DFT results

compound  symmetry  case  method  remark  V/N [Å^3/atom]  experimental value
Yb₄Bi₂O  I4/mmm, no. 139  -  r²SCAN  -  24.8  -
Ga₂V₄O₉  C2/c, no. 15  -  r2SCAN+U  -  10.0  -
ordered La₂Te₀.₅Se₁.₅S  Pm, no. 6  -  r2SCAN+D3(BJ)  -  32.9  -
Sc4Zr2In2ON  I4/mmm  -  r²SCAN  -  17.8  -
KScPuBr₆  P3̄1c, no. 163  -  r2SCAN+rVV10  -  34.6  -
MnFeZn₄  Immm, no. 71  -  HSE06  -  14.6  -
C14H12Co3N2O12  P-1  -  r2SCAN+rVV10  -  9.1  -
Y₂CO  C2/c, no. 15  -  r²SCAN  -  15.3  -
hexagonal Gd₂O₃  -  -  PBEsol  -  13.9  Gd2O3 (Ia-3): volume 15.80 Å³/atom (293 K, diffraction)
AmO₂F₂  R3̄m, no. 166  -  r2SCAN+rVV10  -  14.8  -
Zr₅VC₆  C2/m, no. 12  (001) in-plane biaxial strain of -0.75%  PET-OMat-S (machine-learned potential)  -  12.3  -
Ti2W5  C2/m  -  EAM (force field)  -  16.3  -
GdCl3  P63/m  -  r²SCAN  -  24.6  volume 24.09 Å³/atom (diffraction)
ordered Ba₀.₅Sr₀.₅AuAs  P6̄m2, no. 187  m/n superlattice, m = 2, n = 2  r²SCAN  -  26.1  -
HfIr2Ga  Fmmm  -  PBEsol  -  15.4  -
Cu2SiSeS2  Imm2  -  r²SCAN  -  18.5  -
MnV₃Cr₃Ru  Pmmm, no. 47  -  r²SCAN  doubtful: a missing or small moment may come from starting with too little spin, or none  12.1  -
Mn₃NbO₈  Immm, no. 71  -  HSE06  -  10.1  -
Cs₂InCrCl₆  Fm3̄m, no. 225  -  r2SCAN+U+rVV10  -  29.1  -
Al(SO4)(OH)·3H2O  P-1  -  r2SCAN+rVV10  -  8.5  -
ordered Hf₀.₅Ti₀.₅S₂  P6̄m2, no. 187  m/n superlattice, m = 1, n = 1  rev-vdW-DF2  -  20.5  -
Ca₃AgAl₃Sn₂  P6̄2m, no. 189  -  r²SCAN  -  23.4  -
BaZnIn₄  Cmcm, no. 63  -  r²SCAN  -  27.0  -
MnAg2AuS4  I-42m  +1% biaxial strain in the (001) plane  HSE06  -  22.2  -